DFT results

* α-PbO2-type GeO2 in Pbcn, element: Ge: harmonic phonons in HSE06 (as a correction to r²SCAN's) upper-to-lower edge frequency ratio of the lowest phonon band gap (HSE06, 1 if no gap) 1.02, vibrational zero-point energy (ZPE) with the HSE06 hybrid functional 85.7 meV atom⁻¹, S_vib (298 K, HSE06) 38.7 J/(mol K), heat capacity at 298 K in the harmonic approximation (HSE06) 50.1 J/(mol K), average vibrational frequency of Ge (HSE06) 289 cm⁻¹, average Ge force constant calculated with the HSE06 hybrid functional 435 N/m [experiment: GeO2 (phase not stated): standard entropy = 55 J/(mol K) (298 K), heat capacity = 52.1 J/(mol K) (298 K)]
* praseodymium scandate (PrScO3) in Pnma, element: O: harmonic phonons in HSE06 (as a correction to r²SCAN's) upper-to-lower edge frequency ratio of the lowest phonon band gap (HSE06, 1 if no gap) 1.02, vibrational zero-point energy (ZPE) with the HSE06 hybrid functional 60.4 meV atom⁻¹, S_vib (298 K, HSE06) 102.0 J/(mol K), heat capacity at 298 K in the harmonic approximation (HSE06) 99.5 J/(mol K), average vibrational frequency of oxygen atoms with the HSE06 hybrid functional 395 cm⁻¹, average O force constant calculated with the HSE06 hybrid functional 166 N/m
* Os₄SnTa₂Zn in P4/mmm, element: Sn: harmonic phonons in HSE06 (as a correction to r²SCAN's) upper-to-lower edge frequency ratio of the lowest phonon band gap (HSE06, 1 if no gap) 1, vibrational zero-point energy (ZPE) with the HSE06 hybrid functional 29.7 meV atom⁻¹, S_vib (298 K, HSE06) 265.6 J/(mol K), heat capacity at 298 K in the harmonic approximation (HSE06) 189.6 J/(mol K), average vibrational frequency of Sn (HSE06) 186 cm⁻¹, average Sn force constant calculated with the HSE06 hybrid functional 260 N/m
* MgTeO4 in P21/c, element: O: harmonic phonons in HSE06 (as a correction to r²SCAN's) upper-to-lower edge frequency ratio of the lowest phonon band gap (HSE06, 1 if no gap) 1.01, vibrational zero-point energy (ZPE) with the HSE06 hybrid functional 78.4 meV atom⁻¹, S_vib (298 K, HSE06) 91.8 J/(mol K), heat capacity at 298 K in the harmonic approximation (HSE06) 105.6 J/(mol K), average vibrational frequency of oxygen atoms with the HSE06 hybrid functional 489 cm⁻¹, average O force constant calculated with the HSE06 hybrid functional 266 N/m
* MgS2 in Pa-3: harmonic phonons in HSE06 (as a correction to r²SCAN's) upper-to-lower edge frequency ratio of the lowest phonon band gap (HSE06, 1 if no gap) 1.45, vibrational zero-point energy (ZPE) with the HSE06 hybrid functional 46.9 meV atom⁻¹, S_vib (298 K, HSE06) 72.9 J/(mol K), heat capacity at 298 K in the harmonic approximation (HSE06) 65.4 J/(mol K)
* cubic perovskite strontium germanate (SrGeO3), element: Sr: harmonic phonons in HSE06 (as a correction to r²SCAN's) upper-to-lower edge frequency ratio of the lowest phonon band gap (HSE06, 1 if no gap) 1.17, vibrational zero-point energy (ZPE) with the HSE06 hybrid functional 62.1 meV atom⁻¹, S_vib (298 K, HSE06) 100.0 J/(mol K), heat capacity at 298 K in the harmonic approximation (HSE06) 98.5 J/(mol K), average vibrational frequency of Sr (HSE06) 152 cm⁻¹, average Sr force constant calculated with the HSE06 hybrid functional 135 N/m
* LiMnAs in P4/nmm: harmonic phonons in HSE06 (with PBEsol+U's Born charges) upper-to-lower edge frequency ratio of the lowest phonon band gap (HSE06, 1 if no gap) 1.21, vibrational zero-point energy (ZPE) with the HSE06 hybrid functional 33.2 meV atom⁻¹, S_vib (298 K, HSE06) 96.6 J/(mol K), heat capacity at 298 K in the harmonic approximation (HSE06) 69.6 J/(mol K)
* antifluorite lithium oxide (Li2O), element: O: harmonic phonons in HSE06 (as a correction to r²SCAN's) upper-to-lower edge frequency ratio of the lowest phonon band gap (HSE06, 1 if no gap) 1, vibrational zero-point energy (ZPE) with the HSE06 hybrid functional 82.3 meV atom⁻¹, S_vib (298 K, HSE06) 36.0 J/(mol K), heat capacity at 298 K in the harmonic approximation (HSE06) 51.6 J/(mol K), average vibrational frequency of oxygen atoms with the HSE06 hybrid functional 391 cm⁻¹, average O force constant calculated with the HSE06 hybrid functional 157 N/m [experiment: standard entropy = 37.57 J/(mol K) (298 K), heat capacity = 54.09 J/(mol K) (298.15 K, evaluated compilation)]
* O₆VY₃ in Cmc2₁, element: O: harmonic phonons in HSE06 (with PBEsol+U's Born charges) upper-to-lower edge frequency ratio of the lowest phonon band gap (HSE06, 1 if no gap) 1.02, vibrational zero-point energy (ZPE) with the HSE06 hybrid functional 61.6 meV atom⁻¹, S_vib (298 K, HSE06) 198 J/(mol K), heat capacity at 298 K in the harmonic approximation (HSE06) 198 J/(mol K), average vibrational frequency of oxygen atoms with the HSE06 hybrid functional 408 cm⁻¹, average O force constant calculated with the HSE06 hybrid functional 177 N/m
* GaK₂NaP₂ in Ibam: harmonic phonons in HSE06 (as a correction to r²SCAN's) upper-to-lower edge frequency ratio of the lowest phonon band gap (HSE06, 1 if no gap) 1.04, vibrational zero-point energy (ZPE) with the HSE06 hybrid functional 30.7 meV atom⁻¹, S_vib (298 K, HSE06) 206.4 J/(mol K), heat capacity at 298 K in the harmonic approximation (HSE06) 140.4 J/(mol K)
* ordered Mg₀.₂Cd₀.₈O in C2/m, element: Mg: harmonic phonons in HSE06 (as a correction to r²SCAN's) upper-to-lower edge frequency ratio of the lowest phonon band gap (HSE06, 1 if no gap) 1, vibrational zero-point energy (ZPE) with the HSE06 hybrid functional 46.4 meV atom⁻¹, S_vib (298 K, HSE06) 51.4 J/(mol K), heat capacity at 298 K in the harmonic approximation (HSE06) 43.4 J/(mol K), average vibrational frequency of Mg (HSE06) 260 cm⁻¹, average Mg force constant calculated with the HSE06 hybrid functional 104 N/m
* lithium peroxide (Li2O2) in C2/m, element: Li: harmonic phonons in HSE06 (as a correction to r²SCAN's) upper-to-lower edge frequency ratio of the lowest phonon band gap (HSE06, 1 if no gap) 1.34, vibrational zero-point energy (ZPE) with the HSE06 hybrid functional 77.0 meV atom⁻¹, S_vib (298 K, HSE06) 59.2 J/(mol K), heat capacity at 298 K in the harmonic approximation (HSE06) 72.0 J/(mol K), average vibrational frequency of Li (HSE06) 425 cm⁻¹, average Li force constant calculated with the HSE06 hybrid functional 80 N/m [experiment: Li2O2 (P63/mmc): standard entropy = 56.48 J/(mol K) (298 K); Li2O2 (hexagonal, P63/mmc): heat capacity = 16.9 cal/(mol K) (298 K)]
* wurtsalt N₂ZnZr in P3m1: harmonic phonons in HSE06 (as a correction to r²SCAN's) upper-to-lower edge frequency ratio of the lowest phonon band gap (HSE06, 1 if no gap) 1.12, vibrational zero-point energy (ZPE) with the HSE06 hybrid functional 64.2 meV atom⁻¹, S_vib (298 K, HSE06) 81.2 J/(mol K), heat capacity at 298 K in the harmonic approximation (HSE06) 77.2 J/(mol K)
* ReTcTeTi in P4/nmm, element: Te: harmonic phonons in HSE06 (as a correction to r²SCAN's) upper-to-lower edge frequency ratio of the lowest phonon band gap (HSE06, 1 if no gap) 1, vibrational zero-point energy (ZPE) with the HSE06 hybrid functional 34.8 meV atom⁻¹, S_vib (298 K, HSE06) 120.0 J/(mol K), heat capacity at 298 K in the harmonic approximation (HSE06) 92.8 J/(mol K), average vibrational frequency of Te (HSE06) 167 cm⁻¹, average Te force constant calculated with the HSE06 hybrid functional 227 N/m
* CsCuSiS4 in I4/mcm, element: Cu: harmonic phonons in HSE06 (as a correction to r²SCAN's) upper-to-lower edge frequency ratio of the lowest phonon band gap (HSE06, 1 if no gap) 1.18, vibrational zero-point energy (ZPE) with the HSE06 hybrid functional 42.8 meV atom⁻¹, S_vib (298 K, HSE06) 237.3 J/(mol K), heat capacity at 298 K in the harmonic approximation (HSE06) 151.9 J/(mol K), average vibrational frequency of Cu (HSE06) 203 cm⁻¹, average Cu force constant calculated with the HSE06 hybrid functional 221 N/m
* CuKS₂ in Cmcm, element: Cu: harmonic phonons in HSE06 (as a correction to r²SCAN's) upper-to-lower edge frequency ratio of the lowest phonon band gap (HSE06, 1 if no gap) 1.34, vibrational zero-point energy (ZPE) with the HSE06 hybrid functional 34.6 meV atom⁻¹, S_vib (298 K, HSE06) 141.2 J/(mol K), heat capacity at 298 K in the harmonic approximation (HSE06) 91.2 J/(mol K), average vibrational frequency of Cu (HSE06) 208 cm⁻¹, average Cu force constant calculated with the HSE06 hybrid functional 237 N/m
* Li5AlH2F6 in P4332: harmonic phonons in HSE06 (as a correction to r²SCAN's) upper-to-lower edge frequency ratio of the lowest phonon band gap (HSE06, 1 if no gap) 1.2, vibrational zero-point energy (ZPE) with the HSE06 hybrid functional 79.6 meV atom⁻¹, S_vib (298 K, HSE06) 228 J/(mol K), heat capacity at 298 K in the harmonic approximation (HSE06) 249 J/(mol K)
* Ag₂CuRbTe₂ in C2/m: harmonic phonons in HSE06 (as a correction to r²SCAN's) upper-to-lower edge frequency ratio of the lowest phonon band gap (HSE06, 1 if no gap) 1, vibrational zero-point energy (ZPE) with the HSE06 hybrid functional 15.4 meV atom⁻¹, S_vib (298 K, HSE06) 306.6 J/(mol K), heat capacity at 298 K in the harmonic approximation (HSE06) 147.0 J/(mol K)
* ZnSn(BO3)2 in R-3, element: Sn: harmonic phonons in HSE06 (as a correction to r²SCAN's) upper-to-lower edge frequency ratio of the lowest phonon band gap (HSE06, 1 if no gap) 1.3, vibrational zero-point energy (ZPE) with the HSE06 hybrid functional 100.5 meV atom⁻¹, S_vib (298 K, HSE06) 144 J/(mol K), heat capacity at 298 K in the harmonic approximation (HSE06) 155 J/(mol K), average vibrational frequency of Sn (HSE06) 209 cm⁻¹, average Sn force constant calculated with the HSE06 hybrid functional 426 N/m
* BaHfLi₂S₄ in I-42m: harmonic phonons in HSE06 (as a correction to r²SCAN's) upper-to-lower edge frequency ratio of the lowest phonon band gap (HSE06, 1 if no gap) 1.04, vibrational zero-point energy (ZPE) with the HSE06 hybrid functional 37.2 meV atom⁻¹, S_vib (298 K, HSE06) 252.8 J/(mol K), heat capacity at 298 K in the harmonic approximation (HSE06) 181.6 J/(mol K)
* Mg₂O₃Zn in Immm: harmonic phonons in HSE06 (as a correction to r²SCAN's) upper-to-lower edge frequency ratio of the lowest phonon band gap (HSE06, 1 if no gap) 1, vibrational zero-point energy (ZPE) with the HSE06 hybrid functional 66.2 meV atom⁻¹, S_vib (298 K, HSE06) 100.2 J/(mol K), heat capacity at 298 K in the harmonic approximation (HSE06) 115.8 J/(mol K)
* gallium arsenate (GaAsO4) in Cmmm: harmonic phonons in HSE06 (as a correction to r²SCAN's) upper-to-lower edge frequency ratio of the lowest phonon band gap (HSE06, 1 if no gap) 1, vibrational zero-point energy (ZPE) with the HSE06 hybrid functional 82.7 meV atom⁻¹, S_vib (298 K, HSE06) 87.0 J/(mol K), heat capacity at 298 K in the harmonic approximation (HSE06) 102.0 J/(mol K) [experiment: GaAsO4 (P3121): heat capacity = 118.26 J/(mol K) (298 K)]
* NiPtP4 in P21/c, element: Pt: HSE06, harmonic upper-to-lower edge frequency ratio of the lowest phonon band gap (HSE06, 1 if no gap) 1.02, vibrational zero-point energy (ZPE) with the HSE06 hybrid functional 58.5 meV atom⁻¹, S_vib (298 K, HSE06) 115.8 J/(mol K), average vibrational frequency of Pt (HSE06) 166 cm⁻¹, average Pt force constant calculated with the HSE06 hybrid functional 377 N/m, one-dimensional root-mean-square displacement of platinum at 0 K (HSE06) 0.0246 Å
* TlPbZrTaO6 in R3m, element: Zr: harmonic phonons in HSE06 (as a correction to r²SCAN's) upper-to-lower edge frequency ratio of the lowest phonon band gap (HSE06, 1 if no gap) 1.03, vibrational zero-point energy (ZPE) with the HSE06 hybrid functional 52.6 meV atom⁻¹, S_vib (298 K, HSE06) 269 J/(mol K), heat capacity at 298 K in the harmonic approximation (HSE06) 207 J/(mol K), average vibrational frequency of Zr (HSE06) 213 cm⁻¹, average Zr force constant calculated with the HSE06 hybrid functional 292 N/m